With r2SCAN with HSE06 band edges, we obtain for a Cl dopant on an O site in ZnSc2O4 (space group Fd-3m) (in the growth that favours it most) (remark: further charges may be stable) a formation energy at the VBM for charge state +1 of -1.77 eV and a formation energy at the VBM for charge state 0 of 3.08 eV. With optB88-vdW, we obtain for Rb3Nb2AsSe11 (space group Cc) a mean atomic volume of 29.4 Å³ per atom. Measurements on it find a volume of 29.12 Å³/atom (diffraction).